Crystal	Space group	System	expt.	Functional	Remark	Result
PdRh₂Ti	No. 123	-	-	PET-OMAD-S (machine-learned potential)	-	softest optical mode frequency at q = 0 (negative if unstable) 154.1 cm-1
berndtite (tin(IV) sulfide)	No. 164	-	SnS2 (P-3m1): thermal conductivity = 3.45 W/(m K) (nanostructure, 16 nm, in the basal plane, 295 K, microfabricated thermoelectric measurement platform)	rev-vdW-DF2	-	softest optical mode frequency at q = 0 (negative if unstable) 194.2 cm-1; average lattice thermal conductivity at 300 K 9.373 W/(m·K); phonon thermal conductivity κ_ph in the plane normal to c at 300 K 12.85 W/(m·K); c-axis phonon thermal conductivity κ_ph at T = 300 K 2.414 W/(m·K); isotropic average of the lattice thermal conductivity tensor at 300 K in the absence of isotopic disorder 9.554 W/(m·K)
AlCr₂B	No. 194	-1.6% axial strain in the [112̄0] direction	-	HSE06	-	softest optical mode frequency at q = 0 (negative if unstable) 138.9 cm-1
Mg₇Se₂Te₅	No. 160	-	-	PET-MAD-S 1.6 (machine-learned potential)	-	softest optical mode frequency at q = 0 (negative if unstable) 20.94 cm-1
tetragonal PbTiO3	P4mm	-	thermal conductivity = 5.03 W/(m K) (300 K)	PBEsol	-	softest optical mode frequency at q = 0 (negative if unstable) 93.58 cm-1; average lattice thermal conductivity at 300 K 4.929 W/(m·K); phonon thermal conductivity κ_ph in the plane normal to c at 300 K 5.660 W/(m·K); isotropic average of the lattice thermal conductivity tensor at 300 K in the absence of isotopic disorder 4.939 W/(m·K)
wurtzite zinc(II) oxide	No. 186	-1.2% (101̄0) biaxial strain	-	PBEsol	-	softest optical mode frequency at q = 0 (negative if unstable) 86.11 cm-1
SnGaCu	No. 216	-	-	SevenNet-l3i5 (machine-learned potential)	-	softest optical mode frequency at q = 0 (negative if unstable) 88.72 cm-1
InNaBa₂	No. 225	-	-	r2SCAN	-	softest optical mode frequency at q = 0 (negative if unstable) 41.13 cm-1
Fe₄TiHf	No. 216	-	-	r2SCAN	doubtful	softest optical mode frequency at q = 0 (negative if unstable) 151.9 cm-1
BaCaPdCd	R3m	-	-	r2SCAN	-	softest optical mode frequency at q = 0 (negative if unstable) 60.29 cm-1
Ta3Nb3CN2	P3m1	-	-	PBEsol	-	softest optical mode frequency at q = 0 (negative if unstable) 58.14 cm-1; phonon-limited basal-plane resistivity at 300 K 22.78 μΩ-cm; phonon-limited resistivity along the c axis at 300 K 20.00 μΩ-cm; electron-phonon interaction constant lambda 0.469; electron mean free path (EMFP) at 300 K 5.898 nm
Cd₃Mg₂Te₅	No. 119	+2.4% axial strain in the [100] direction	-	PBEsol	-	softest optical mode frequency at q = 0 (negative if unstable) 28.61 cm-1
AlSBr	No. 31	-	-	MACE-MPA-0+D3(BJ) (machine-learned potential)	-	softest optical mode frequency at q = 0 (negative if unstable) 42.94 cm-1
L12 Fe3Pt	Pm-3m	+3% biaxial strain in the (111) plane	-	PBEsol	-	softest optical mode frequency at q = 0 (negative if unstable) 131.1 cm-1
Ba₂HFI₂	No. 115	-	-	r2SCAN	-	softest optical mode frequency at q = 0 (negative if unstable) 64.60 cm-1; orientationally averaged electronic relative permittivity ε_r,∞ 3.821; static refractive index n(0) averaged over directions 1.955; double refraction (n_e − n_o) -0.013
SnZnPbS₃	No. 156	-	-	PBEsol	-	softest optical mode frequency at q = 0 (negative if unstable) 41.83 cm-1
Sr2CuO4	I4/mmm	at 8 GPa	-	r2SCAN	-	softest optical mode frequency at q = 0 (negative if unstable) 138.6 cm-1
Cd₅S₂Se₃	No. 160	-0.5% (0001) biaxial strain	-	r2SCAN	-	softest optical mode frequency at q = 0 (negative if unstable) 24.59 cm-1
Al₂AuY	No. 63	-	-	PBEsol	-	softest optical mode frequency at q = 0 (negative if unstable) 80.13 cm-1; electron-phonon interaction constant lambda 0.225; electron mean free path (EMFP) at 300 K 12.57 nm
CsSnBr₃ (cesium tin tribromide)	No. 140	-	-	MACE-MPA-0 (machine-learned potential)	-	softest optical mode frequency at q = 0 (negative if unstable) -31.93 cm-1
Al₃Ga₄N₇	No. 160	-	-	r2SCAN	-	softest optical mode frequency at q = 0 (negative if unstable) 87.28 cm-1
Al₃PAsSb	No. 8	applied [010]–[001] shear of +6.75%	-	PBEsol	-	softest optical mode frequency at q = 0 (negative if unstable) 45.88 cm-1
YbCs₂Cl₄	No. 139	+1.5% (001) biaxial strain	-	HSE06	-	softest optical mode frequency at q = 0 (negative if unstable) 26.68 cm-1
Ag2Pt5	I4/mmm	on the lattice of Ag2Ru5	-	PBEsol	-	softest optical mode frequency at q = 0 (negative if unstable) 50.85 cm-1